First-principles data

1. Sr₂NiWO₆ (strontium nickel tungsten oxide) (space group C2/m, no. 12): r2SCAN+U calculated band gap Eg 3.6 eV [experiment: Sr2NiWO6 (I4/m): band gap = 3.3 eV (powder, UV-vis diffuse reflectance)]
2. KCaAsI6 (space group P312): HSE06 calculated band gap Eg 3.2 eV